{"compound": "ZnBeTe2", "space_group": "I-42d", "system": "temperature: 300", "method": "HSE06", "lattice thermal conductivity along the most conductive direction at room temperature from the Boltzmann transport equation with HSE06 [W m⁻¹ K⁻¹]": 16.49, "average isotopically pure lattice thermal conductivity at room temperature (BTE, HSE06) [W m⁻¹ K⁻¹]": 17.13, "Γ_4ph/Γ_total of heat-carrying modes (300 K, BTE, HSE06) [%]": 9.2, "phonon mean free path at which the normalized cumulative κL reaches 0.5 (BTE with HSE06, T = 300 K) [nm]": 185.1, "lattice thermal conductivity along the a axis at room temperature from the Boltzmann transport equation with HSE06 [W m⁻¹ K⁻¹]": 16.49, "κph,b (300 K, HSE06 BTE) [W m⁻¹ K⁻¹]": 16.49}
{"compound": "LaCuTe2", "space_group": "P3m1", "method": "HSE06", "lattice thermal conductivity along the most conductive direction at room temperature from the Boltzmann transport equation with HSE06 [W m⁻¹ K⁻¹]": 2.41}
{"compound": "2H-WSe2", "space_group": "P63/mmc", "system": "temperature: 300", "method": "HSE06+D3", "lattice thermal conductivity along the most conductive direction at room temperature from the Boltzmann transport equation with HSE06 [W m⁻¹ K⁻¹]": 63.20, "average isotopically pure lattice thermal conductivity at room temperature (BTE, HSE06) [W m⁻¹ K⁻¹]": 48.49, "Γ_4ph/Γ_total of heat-carrying modes (300 K, BTE, HSE06) [%]": 2.0, "phonon mean free path at which the normalized cumulative κL reaches 0.5 (BTE with HSE06, T = 300 K) [nm]": 158.0, "lattice thermal conductivity along the a axis at room temperature from the Boltzmann transport equation with HSE06 [W m⁻¹ K⁻¹]": 63.20, "κph,b (300 K, HSE06 BTE) [W m⁻¹ K⁻¹]": 63.20, "measured": "thermal conductivity 40 W/(m K) (in the basal plane, 295 K, time-domain thermoreflectance)"}